Calculated properties

Calculations on rock-salt LaSe in Fm-3m (biaxial ε∥ = +1%, (001) plane) with DFT (r2SCAN) yield a resistivity times mean free path, ρλ (in the basal plane) of 12.26 10⁻¹⁶ Ω m² and a resistivity times mean free path, ρλ (along c) of 11.48 10⁻¹⁶ Ω m².
Calculations on C2SiTa in R-3m with PET-MAD-S 1.6 (machine-learned potential) yield a lowest optical phonon at the zone centre (negative if imaginary) of 142.2 cm⁻¹.
With DFT (PBEsol), we obtain for ordered Mg0.25Cd0.75Te in P-43m a bulk modulus of 40 GPa.
With DFT (r2SCAN), we obtain for CdNa2Se2 in Ibam a formation energy of -1.05 eV per atom.
With r2SCAN+rVV10, we obtain for BiNa6Sb in P4/nmm a shear modulus of 13 GPa and a Young's modulus of 33 GPa.
With DFT (PBE), we obtain for FO4Sr3V in I4/mcm a density of 4.85 g/cm³, an energy above competing phases of 116 meV/atom, a cohesive energy of 5.42 eV/atom and a states at Fermi level of 0.06 per eV per atom.
Measurements on IrO2 (P42/mnm) find a volume of 10.68 Å³/atom (diffraction). With DFT (PBEsol), we obtain for IrO2 in P42/mnm a volume of 10.6 Å³ per atom.
Calculations on NbMoCN in P3m1 (+1.5% uniaxial strain along [0001], other dimensions held) with DFT (PBEsol) yield a calculated band gap of 0.00 eV.
Calculations on AlB2N2P in P3m1 (-1.5% biaxial strain in the (0001) plane) with DFT (r2SCAN) yield an energy relative to the unstrained cell of 6.961 meV/atom and a mean in-plane stress, positive in tension of -7.522 GPa.
Experimentally, ScS (Fm-3m) has a resistivity of 20 μΩ cm (300 K). Calculations on rock-salt ScS in Fm-3m with DFT (PBEsol) (remark: doubtful) yield a phonon-limited resistivity at 300 K of 27.9 μΩ cm.
As measured, unstrained CdCl2 (R-3m) has a band gap of 6.4 eV (single crystal, near-normal-incidence reflectance). Calculations on CdCl2 in R-3m (biaxial ε∥ = +1.2%, (0001) plane) with DFT (LDA) yield a calculated smallest direct gap of 3.191 eV.
With DFT (r2SCAN), we obtain for Be2CaP2 in P-3m1 a formation energy of -0.86 eV per atom.
Calculations on CaHgTl in P63mc with DFT (r2SCAN) yield a density of 9.13 g/cm³, an energy above competing phases of 7 meV/atom and a states at Fermi level of 0.40 per eV per atom.
Calculations on TiP-type ZrAs in P63/mmc with DFT (PBEsol) (remark: without LO-TO splitting) yield a highest zone-center phonon of 270 cm⁻¹.
Calculations on TiNbMoAl in F-43m (on the lattice of TiNbMoRu) with SevenNet-0 (machine-learned potential) yield a longitudinal speed of sound in a polycrystal of 5.465 km/s, a transverse speed of sound in a polycrystal of 1.744 km/s and an elastic Debye temperature of 235.3 K.
With r2SCAN+rVV10, for the best-conducting or the mean polarisation, we obtain for CdN5Si2Ti2 in R-3m an energy of the lowest plasmon for the best-conducting or the mean polarisation of 15.02 eV.